Computed values

Q: What does HSE06 + SOC give for the bismuth indium selenide BiInSe2 (C2/m)?
A: The conductivity-to-relaxation-time ratio (undoped, most conductive direction, 300 K) is 30 ×10¹⁸ per Ω m s, the conductivity-to-relaxation-time ratio (undoped, most conductive direction, 600 K) is 31 ×10¹⁸ per Ω m s, the conductivity-to-relaxation-time ratio (undoped, most conductive direction, 900 K) is 34 ×10¹⁸ per Ω m s, the second-highest principal conductivity over scattering time at 300 K without doping is 22 ×10¹⁸ per Ω m s, the second-highest principal conductivity over scattering time at 600 K without doping is 23 ×10¹⁸ per Ω m s and the second-highest principal conductivity over scattering time at 900 K without doping is 26 ×10¹⁸ per Ω m s.

Q: What does r2SCAN meta-GGA give for Zr2O(PO4)2 (Cmce)?
A: The distance to the convex hull is 0.0 meV per atom, the atomization energy per atom is 6.45 eV/atom and the density is 3.73 g/cm³.

Task: estimate the r²SCAN+rVV10 result for a (110) slab of intermetallic Sc4ZrNi5 (P4/mmm) (6.6 Å thin film).
Answer: DOS within ~0.2 eV of EF 0.672 states/eV per atom

Task: estimate the r²SCAN+U result for Ge2MnO6 (C2/c).
Answer: maximum spin moment within an atomic sphere 2.52 Bohr magnetons

Q: What does r2SCAN meta-GGA give for Sr2Zn6Ge3 (P-62m)?
A: The volume-normalised absorption cross-section of a small spherical particle in water over 400–700 nm is 8.6 μm²/μm³ and the volume-normalised absorption cross-section of a small spherical particle in water over 700–1350 nm is 4.0 μm²/μm³.

Q: What does r2SCAN meta-GGA give for neutral antisite bismuth on the magnesium sublattice (Bi_Mg) in intermetallic Mg3Rh3Bi (R-3m) (28-atom supercell)?
A: The mean outward relaxation of the nearest neighbours around the defect is 0.018 Å and the max. displacement of host atoms is 0.167 Å.

Q: What does r²SCAN+rVV10 shifted to the HSE06 gap give for the rubidium cadmium bromide RbCd3Br7 (C2/m)?
A: The photon energy hν at the 1 per micron onset of direct absorption is 3.37 eV, the computed energy difference ΔE (absorption onset minus band gap) is 0.29 eV, the photon energy hν at the 10 per micron onset of direct absorption is 4.14 eV, the direct-transition absorption coefficient α(589 nm) is 0.00 per μm and the limiting efficiency of a 0.5-micrometre-thick solar cell based on the direct absorption spectrum is 1.9 %.

Task: estimate the r2SCAN meta-GGA result for intermetallic La2Pt3Cu (Fmmm).
Answer: Fermi-level density of states g(EF) in the presence of SOC 0.61 per eV per atom and E_coh (SOC) 5.44 eV/atom

Task: estimate the r2SCAN meta-GGA result for Na2ZrGeS5 (Cmc21).
Answer: splitting of the top two valence bands 0.00 eV

Task: estimate the r2SCAN meta-GGA result for intermetallic Hf5Mn4Zn (P4/mmm).
Answer: Fermi-level density of states g(EF) in the presence of SOC 0.81 per eV per atom and E_coh (SOC) 4.52 eV/atom

Q: What does r²SCAN+rVV10 give for K5OI2Br (Immm)?
A: The CBM effective mass is 0.40 m_0.

Task: estimate the r2SCAN meta-GGA result for the lithium neodymium copper phosphide LiNdCu2P2 (P-3m1) (remark: 4f moments left out).
Answer: magnetic moment per atom 0.0 μ_B/atom

Q: What does r²SCAN+rVV10 give for C13H14Cl2F6N3P (P-1)?
A: The nearest-neighbour bond length d(C–H) is 1.07 Å, the nearest-neighbour bond length d(C–N) is 1.27 Å, the distance between nearest carbon atoms is 1.36 Å, the nearest-neighbour bond length d(P–F) is 1.61 Å and the nearest-neighbour bond length d(C–Cl) is 1.73 Å.

Task: estimate the r2SCAN meta-GGA result for gadolinium oxytelluride (Gd2O2Te) (I4/mmm) (at T = 300 K).
Answer: median speed of heat-carrying phonons along the highest-κ direction 1.9 km s⁻¹ and median heat-carrier lifetime in the most thermally conductive direction 3.0 ps

Q: What does DFT-LDA give for intermetallic Mg5Rh2Pd (Immm)?
A: The density is 5.83 g/cm³ and the electronic DOS g(EF) is 0.29 per eV per atom.

Task: estimate the r²SCAN+U result for cobalt metaborate (CoB2O4) (C2/c).
Answer: elastic modulus c44 153 GPa, elastic modulus c55 101 GPa, elastic modulus c66 77.0 GPa, elastic modulus c15 -9.6 GPa, elastic modulus c25 -25.8 GPa and elastic modulus c35 -48.4 GPa

Q: What does r2SCAN meta-GGA give for intermetallic HfVZn4 (F-43m)?
A: The net magnetization is 0.36 T and the spin polarisation at the Fermi level is -36 %.

Q: What does PET-OMAD-S (machine-learned potential) give for Al2LaSiSn (P3m1)?
A: The formation enthalpy is -0.3 eV/atom.

Task: estimate the r2SCAN meta-GGA result for BaCa5Mg6 (Cmmm).
Answer: bulk modulus K 24 GPa

Q: What does r2SCAN meta-GGA give for the tantalum titanium silicide TaTiSi4 (P2/c) (+1.5% (100) biaxial strain, out-of-plane dimension fixed)?
A: The computed band-gap energy is 0.0 eV.

Task: estimate the r²SCAN+rVV10 result for the barium bismuth selenide Ba3Bi2Se6 (C2/m).
Answer: average Bader volume of Ba 27.9 Å³, average Bader volume of Bi 25.4 Å³ and average Bader volume of Se 37.8 Å³

Q: What does r2SCAN meta-GGA give for CaMgSi (Pnma) (at 600 K)?
A: The a-axis lattice thermal conductivity is 2.9 W m-1 K-1, the lattice thermal conductivity along the b axis is 2.9 W m-1 K-1 and the c-axis phonon thermal conductivity kph is 2.7 W m-1 K-1.

Q: What does HLE16 give for the titanium tin hafnium sulfide Ti2SnHfS8 (P3m1)?
A: The direction-averaged hole mass mh (harmonic mean) is 1.698 m_0.

Task: estimate the r2SCAN meta-GGA result for intermetallic Pt2Al3 (P-3m1).
Answer: a-axis length 4.209 Å and lattice parameter c 5.195 Å
When it is measured, a = 4.207, c = 5.173 Å (Ni2Al3 type, powder XRD with LaB6 standard).

Task: estimate the r2SCAN meta-GGA result for the titanium tungsten carbide TiWC2 (R-3m).
Answer: principal component of the electric field gradient at the titanium site 1.86 ×10²¹ V/m², asymmetry parameter of the electric field gradient at Ti 0.00, abs(CQ) for Ti 11.1 MHz, highest-frequency Ti NQR line 2.38 MHz, principal component of the electric field gradient at the tungsten site -11.8 ×10²¹ V/m² and asymmetry parameter of the electric field gradient at W 0.00

Q: What does r2SCAN meta-GGA give for Li2CoGa8 (P4/mmm)?
A: The vF (rms) is 9.12 10⁵ m/s, the a-axis plasma frequency is 6.95 eV, the b-axis plasma frequency is 6.95 eV and the plasma frequency along the c axis is 5.00 eV.

Task: estimate the r²SCAN+rVV10 result for FeTaSe3 (P21/m).
Answer: abs(m_spin) on Fe (SOC) 2.71 Bohr magnetons and abs(m_spin) on Ta (SOC) 0.29 Bohr magnetons

Task: estimate the r2SCAN meta-GGA result for intermetallic TmMg2 (P63/mmc).
Answer: average partial charge on thulium by Bader partitioning 0.88 e

Task: estimate the r²SCAN with HSE06 band edges result for a substitutional carbon impurity at the phosphorus site (C_P) in BBa3O3P (P63/mmc).
Answer: zero-phonon line for hole capture in charge state -1 1.40 eV, Franck-Condon shift dFC for capture of a hole by a center of charge -1 0.69 eV, mean phonon energy Eph for capture of a hole by the -1 charge state 24 meV, Huang–Rhys factor (lower bound) for hole capture in the -1 charge state 28.3, classical hole capture barrier (q = -1) 0.19 eV and photoluminescence peak energy for radiative recombination of a valence-band hole with the defect in charge state -1 0.72 eV

Task: estimate the r2SCAN meta-GGA result for the palladium thallium hydride Pd3TlH (Pm-3m).
Answer: Pd 4d PDOS at EF (states/eV/Pd atom) 0.056, Tl 6s PDOS at EF (states/eV/Tl atom) 0.042, Tl 6p PDOS at EF (states/eV/Tl atom) 0.14 and H 1s PDOS at EF (states/eV/H atom) 0.013

Task: estimate the r²SCAN with HSE06 band edges result for a substitutional antimony impurity at the selenium site (Sb_Se) in enargite-type copper selenophosphate (4b lattice site, (x, y, z) = (0.24, 0.66, 0.62), growth limit where this defect forms most easily).
Answer: E_form (EF at midgap) 1.64 eV

Task: estimate the r²SCAN+U result for V6O7F5 (C2).
Answer: V 3d PDOS at EF (states/eV/V atom) 0.46, O 2p PDOS at EF (states/eV/O atom) 0.12 and F 2p PDOS at EF (states/eV/F atom) 0.014